TcTeS (F4̄3m) by r2SCAN meta-GGA => 3p orbital population per S atom (occupied states) 4.2, barycentre of the filled part of the S 3p band referenced to the Fermi energy -5.32 eV
P-4m2 AlInAs2(100) [zincblende (110)] on F-43m CuI(110) by r²SCAN+rVV10 (remark: not checked against measurements) => valence band offset ΔEv (positive if lower in CuI) -0.35 eV, conduction band offset ΔEc (positive if lower in CuI) -0.76 eV
silicon aluminum calcium oxide glass (Al/(Si+Al+Ca) = 0.22, Ca/(Si+Al+Ca) = 0.12) by r²SCAN+rVV10 (remark: a learned potential made the glass; the cells have voids; this method failed its lab check; its conductivities tend to be low) => thermal conductivity at room temperature from Allen-Feldman theory 0.899 W/(m·K), thermal diffusivity α at room temperature 0.490 mm²/s
CaP2N4 (Cc), neutral P-on-N antisite (site 3 of 4), 28-atom cell, from the pure elements by DFT (PBEsol) => E_f 3.96 eV
HfAl₄C₄ (P3̄m1) by PBEsol + SOC => ħω_max 100 meV
Ta₄Hf₅ (P3̄m1) by r2SCAN meta-GGA => cell volume per atom 20.3 Å³ per atom
YAu₃Al₂ (Cmmm) by r2SCAN meta-GGA => distance between the nearest gold and aluminum atoms 2.66 angstrom, distance between the nearest yttrium and gold atoms 3.02 angstrom
2H-YCuO₂, neutral V_{Cu}, Cu-rich regime by r2SCAN meta-GGA => formation energy before relaxation 2.25 eV
orthorhombic GeS by r²SCAN + SOC => thermopower of the undoped material at 900 K assuming DOS-proportional scattering -369 μV K⁻¹
Sr₂MgMoO₆ (I4/m), Mn_{Mg} by r²SCAN with HSE06 band edges => (2+/+) defect level above the top of the valence band 2.92 eV, (2+/+) defect level below the bottom of the conduction band 0.62 eV, (+/0) defect level above the top of the valence band 3.00 eV, donor ionization energy (+/0) 0.55 eV
HfPtGa₆ (R3̄m), neutral Hfᵢ, supercell size: 32 atoms by r²SCAN-L => mean density of states in a window of roughly ±0.4 eV centred on EF 0.339 states/eV per atom
Nb₃Zn (Pm3̄m) by r2SCAN meta-GGA => mean Bader basin volume V_Bader of Nb 17.2 Å3, mean Bader basin volume V_Bader of Zn 16.3 Å3
alpha-MnSO₄ by r²SCAN+U => 44 component of the elastic stiffness tensor in Voigt notation 38.0 GPa, 55 component of the elastic stiffness tensor in Voigt notation 49.0 GPa, 66 component of the elastic stiffness tensor in Voigt notation 30.5 GPa
MgCo₂In₅ (P4₂/m) by r2SCAN meta-GGA => Co atomic magnetic moment μ(Co) 0.60 Bohr magnetons
Rb2K2BeAs2 (R-3m) by DFT (PBEsol) => formation energy from the elements -0.38 eV per atom
PdAuSnSb (P3m1) by HSE06 hybrid DFT => calculated E_gap with SO coupling 0.00 eV
Co₃Ir (Imm2) by r2SCAN meta-GGA => DOS(EF) (with SOC) 0.90 per eV per atom, E_coh (SOC) 5.05 eV per atom
cubic TiN(100)/rhombohedral CuGaO₂(011̄2) interface by r²SCAN+rVV10 => shortest interfacial contact distance 2.07 angstrom, interface dipole -0.974 eV
Mg₁₄HfZn (P6̄m2) by r2SCAN meta-GGA => ε2 at 0.5 eV excluding the intraband (Drude) term 152, ε2 at 0.75 eV excluding the intraband (Drude) term 118, ε2 at 1 eV excluding the intraband (Drude) term 74, ε2 at 1.25 eV excluding the intraband (Drude) term 48, ε2 at 1.5 eV excluding the intraband (Drude) term 34, ε2 at 2 eV excluding the intraband (Drude) term 17
In₅Al₂P₄As₃ (R3m) by HISS => lowest zone-center optical phonon frequency (negative if imaginary) 32.89 1/cm
zircon-type TbVO₄, negative charge carriers (e⁻) by HSE06 hybrid DFT => Seebeck coefficient α for a doping density of 1e+18/cm³ at room temperature -506 μV K⁻¹, Seebeck coefficient α for a doping density of 1e+19/cm³ at room temperature -310 μV K⁻¹, Seebeck coefficient α for a doping density of 1e+20/cm³ at room temperature -133 μV K⁻¹, Seebeck coefficient α for a doping density of 1e+21/cm³ at room temperature -35 μV K⁻¹
BaGe₇P₁₂ (R3̄) by DFT (PBEsol) => calculated widest DOS gap near the Fermi level EF 0.995 eV, calculated E_LUMO − E_HOMO 0.995 eV; vs expt.: band gap = 1.6 eV (powder, diffuse reflectance)
ordered Mg₂In₂.₅Ga₀.₅ (P1̄) by r2SCAN meta-GGA => ε2 at 0.5 eV excluding the intraband (Drude) term 171, ε2 at 0.75 eV excluding the intraband (Drude) term 85, ε2 at 1 eV excluding the intraband (Drude) term 62, ε2 at 1.25 eV excluding the intraband (Drude) term 45, ε2 at 1.5 eV excluding the intraband (Drude) term 33, ε2 at 2 eV excluding the intraband (Drude) term 20
AlBN₂ (P3m1), +4.5% shear deformation between [112̄0] and [11̄00] by HSEsol => calculated band gap Eg 5.24 eV
Ti₂TaMoNb₂C₆ (C2) by PET-MAD-S 1.6 (machine-learned potential) => lowest zone-center optical phonon frequency (negative if imaginary) 88.85 1/cm
Sr₄In₂Zn₆Sn₃Ge₅ (Fmm2), +0.75% biaxial strain parallel to (001) by PET-OMat-S (machine-learned potential) => cell volume per atom 24.2 Å³ per atom
Mn3Fe2Si3 (P63/mcm) by r2SCAN meta-GGA => site magnetic moment (max.) 3.21 Bohr magnetons, magnetisation μ0M 1.55 T, magnitude of the spin polarisation P at the Fermi energy 22 %, energy gain of the FM state over the most stable alternative spin configuration 18 meV per magnetic atom
Cs₂KScSb₂ (Ibam), 121Sb Mössbauer parameters by r²SCAN+rVV10 => Sb Mössbauer shift δ (w.r.t. InSb) 1.17 mm/s, Sb quadrupole coupling constant -2.46 mm/s, EFG tensor eigenvalue Vzz for Sb 5.62 ×10²¹ V/m², EFG asymmetry parameter η at the Sb site 0.33
MnCr₂Se₄ (P1̄) by DFT (PBEsol) => a-axis lattice constant 3.572 angstrom, lattice constant b 6.234 angstrom, cell parameter along the c axis 6.783 angstrom, mass density 6.095 g/cm³, mean nearest-neighbor separation 2.495 angstrom, minimum first-shell distance around Mn 2.552 angstrom
MnIr₂Al₄ (R3̄m) by r²SCAN with spin-orbit coupling in second variation => r2SCAN m_orb at the site with the largest local moment 0.035 Bohr magnetons
Sr₂ZnAl₃ (Cm) by r2SCAN meta-GGA => formation energy from the elements -0.29 eV per atom
B2 ThSb by r²SCAN+rVV10 => Th 6d PDOS at EF (states/eV/Th atom) 0.71, Th 5f PDOS at EF (states/eV/Th atom) 0.15, Sb 5s PDOS at EF (states/eV/Sb atom) 0.002, Sb 5p PDOS at EF (states/eV/Sb atom) 0.10